Calculated properties

1. triclinic ordered Ge0.1875Si0.8125 (P1), holes: r²SCAN + spin-orbit coupling (remark: The undoped crystal's own electrons and holes change the coefficient by 10 μV/K or more up to 10¹⁹ per cm³ at 900 K, and the second set's often at heavier doping and lower temperature too. Those values hang on the gap, and on giving electrons and holes the same relaxation time. r2SCAN usually makes a gap too narrow. HSE06 gives these bands a gap of 1.07 eV) largest ratio of power factor to scattering time at 300 K 14 ×10¹⁰ W/(m K² s), largest ratio of power factor to scattering time at 600 K 37 ×10¹⁰ W/(m K² s), largest ratio of power factor to scattering time at 900 K 59 ×10¹⁰ W/(m K² s)
2. β-lithium gallate: hybrid DFT (HSE06) calculated smallest direct gap 5.09 eV, calculated band gap with SOC 5.09 eV, mass per unit volume 4.18 g/cc, ΔE vs. competing phases -100 meV atom⁻¹; vs experimental value: band gap 5.6 eV (orthorhombic), band gap 5.6 eV (powder, optical band gap), density 4.187 g/cm³ (orthorhombic, point group mm2, single crystal)
3. cubic Rb3SbS3 (P213): r²SCAN+rVV10 specific heat at constant volume at 298 K 0.351 J/(g K)
4. rhombohedral CuAgF6 (R-3): DFT-PBEsol max. atomic spin moment ms 0.609 μ_B
5. MgV2Co3Sb3 (Cc): hybrid DFT (HSE06) calculated smallest direct gap 1.34 eV, calculated band gap with SOC 1.33 eV, calculated minimum vertical band gap in the presence of SOC 1.34 eV
6. monoclinic C6H20Cl2N4O4S (C2/c): r²SCAN+rVV10 number of 2p electrons per carbon atom in filled states 3.0, DOS-weighted average of E − E_VBM over occupied C 2p states -5.45 eV, number of 1s electrons per hydrogen atom in filled states 0.6, DOS-weighted average of E − E_VBM over occupied H 1s states -5.76 eV, number of 2p electrons per oxygen atom in filled states 4.9, DOS-weighted average of E − E_VBM over occupied O 2p states -2.27 eV
7. Sr3Sc4O9 (R3): hybrid DFT (HSE06) calculated VBM–CBM gap 5.17 eV
8. tetragonal Au5AgSi (P4/mmm): hybrid DFT (HSE06) calculated VBM–CBM gap 0.00 eV